Calculated properties

Calculations on HgAl2Te4 (I-4) with r2SCAN + spin-orbit coupling yield a undoped conductivity over relaxation time (a, 600 K) of 1.6e-05 ×10¹⁸ per Ω m s, a undoped conductivity over relaxation time (a, 900 K) of 0.0025 ×10¹⁸ per Ω m s, a undoped conductivity over relaxation time (c, 600 K) of 1.1e-05 ×10¹⁸ per Ω m s and a undoped conductivity over relaxation time (c, 900 K) of 0.0015 ×10¹⁸ per Ω m s.

Calculations on zircon-type LuVO4 (I41/amd) with r2SCAN (remark: without LO-TO splitting) yield a highest zone-center phonon of 922 cm-1. In the lab, it shows a highest zone-centre phonon of 900 cm⁻¹ (single crystal, polarized micro-Raman spectroscopy).

With PET-OMat-S (machine-learned potential), we obtain for Ga5AlN2P4 (P3m1) a formation energy of -0.3 eV/atom.

Calculations on I-42d AgInSe2(101)/I-42d AgAlTe2(101), fit 2 with r2SCAN+rVV10 with dielectric-dependent hybrid r2SCAN band edges (remark: not checked against measurements) yield a valence offset (film less substrate) of -0.32 eV and a conduction offset (film less substrate) of -1.55 eV.

Calculations on the (10-11) surface of Ir3Sn4 (R-3m) (10.7 Å film) with PBEsol yield a work function of 4.4 eV.

With r2SCANh, we obtain for BiSO3F (P21/m) a calculated smallest direct gap of 4.500 eV.

Calculations on Li2FeO2 (C2/m) with r2SCAN+U yield a magnetic moment of 0.0 μB/atom.

With HSE06 + spin-orbit coupling, we obtain for holes in Na2Zn2Si2O7 (Ama2) a Seebeck coefficient at 600 K (doping 1e+18 per cm³) of 806 μV/K, a Seebeck coefficient at 600 K (doping 1e+19 per cm³) of 608 μV/K, a Seebeck coefficient at 600 K (doping 1e+20 per cm³) of 410 μV/K and a Seebeck coefficient at 600 K (doping 1e+21 per cm³) of 211 μV/K.

With r2SCAN, we obtain for FeNi6Cu (P-6m2) an electrons per atom (filled shells, Fe 3d) of 6.6, a band centre from the Fermi level (filled shells, Fe 3d) of -3.60 eV, an electrons per atom (filled shells, Ni 3d) of 8.8, a band centre from the Fermi level (filled shells, Ni 3d) of -2.27 eV, an electrons per atom (filled shells, Cu 3d) of 9.7 and a band centre from the Fermi level (filled shells, Cu 3d) of -3.02 eV.

Calculations on Br on Se's site in Cd3BeSe4 (P-43m) (in the growth that favours it most) with r2SCAN+rVV10 with HSE06 band edges yield a formation energy with Fermi level in mid gap of 0.05 eV.

Calculations on Ru15InB24 (P3m1) (compare: mixture) with RPBE against the same mixture relaxed again yield an energy in RPBE above the mixture of its competing phases of 109 meV per atom.

With r2SCAN+U, we obtain for SrNi2F8 (C2) a magnetic moment of 0.2 μB/atom.

With r2SCAN+rVV10, we obtain for amorphous In50Sn24Zn17Al9 oxide (remark: a learned potential made the glass) a density of 6.408 g/cm³, a Young's modulus of 108.640 GPa, a mean coordination of the cations of 5.372, a mean bond length of 2.087 Å and a formation energy of -1.876 eV/atom.

Calculations on La(BH4)3 (Fm-3c) with r2SCAN yield a mean Bader basin volume (La) of 19.6 Å³, a mean Bader basin volume (B) of 3.6 Å³ and a mean Bader basin volume (H) of 10.3 Å³.

With a learned potential, we obtain for non-crystalline Ge21S56.9Se22.1 a density of 2.728 g/cm³, a number density of 32.241 atoms/nm³ and a mean coordination of 2.427.

With HSE06 + spin-orbit coupling, we obtain for conduction-band electrons in Sr6YGa(BO3)6 (R-3) a highest power factor over relaxation time (300 K) of 2.9 ×10¹⁰ W/(m K² s), a highest power factor over relaxation time (600 K) of 8.0 ×10¹⁰ W/(m K² s) and a highest power factor over relaxation time (900 K) of 14 ×10¹⁰ W/(m K² s).

Calculations on CsRb2LuTe3 (C2/m) with r2SCAN+rVV10 yield a band centre from the valence band top (filled shells, Lu 4f) of -4.15 eV, an electrons per atom (filled shells, Te 5s) of 1.8, a band centre from the valence band top (filled shells, Te 5s) of -9.36 eV, an electrons per atom (filled shells, Te 5p) of 5.0 and a band centre from the valence band top (filled shells, Te 5p) of -0.80 eV.

With Boltzmann equation in r2SCAN, with Zn's mass set to 24.3, we obtain for Zn2ScSbO6 (R3) (temperature: 300, mass of: Zn, mass: 24.3) a mean lattice thermal conductivity at 300 K by the Boltzmann equation in r2SCAN, with one element's mass changed of 5.95 W/(m K), a lattice thermal conductivity in its best direction at 300 K by the Boltzmann equation in r2SCAN, with one element's mass changed of 6.09 W/(m K), a lattice thermal conductivity in its worst direction at 300 K by the Boltzmann equation in r2SCAN, with one element's mass changed of 5.67 W/(m K), a ratio of the best direction's lattice thermal conductivity to the worst's at 300 K by the Boltzmann equation in r2SCAN, with one element's mass changed of 1.07, a mean lattice thermal conductivity with one isotope of each element at 300 K by the Boltzmann equation in r2SCAN, with one element's mass changed of 5.97 W/(m K) and a mean width of the phonons, as a share of their frequency, at 300 K by the Boltzmann equation in r2SCAN, with one element's mass changed of 2.44 %.

With r2SCAN+rVV10, we obtain for Ba10As4O3 (I4/mmm) a resistivity times mean free path along worst axis of 142 ×10⁻¹⁶ Ω m².

With r2SCAN+U, we obtain for TaVO4 (P21/c) (at 600 K) a median free path (heat carriers) of 8.4 nm, a median speed (heat carriers) of 3.2 km/s and a median lifetime (heat carriers) of 2.5 ps.

With r2SCAN+U+rVV10, we obtain for MnGeO2Br (P21/m) a calculated band gap of 1.0 eV.

Calculations on ZnGa2SiN4 (I-42m) with M06 yield a calculated smallest direct gap of 4.626 eV.

Calculations on Ta5Ti3 (Im-3m) with r2SCAN yield a lowest optical phonon at the zone centre (negative if imaginary) of -43.00 cm⁻¹.

With r2SCAN, we obtain for Zr3O3N2 (Cm) (at 300 K) a median free path (heat carriers) of 76 nm, a median speed (heat carriers) of 3.5 km/s and a median lifetime (heat carriers) of 18 ps.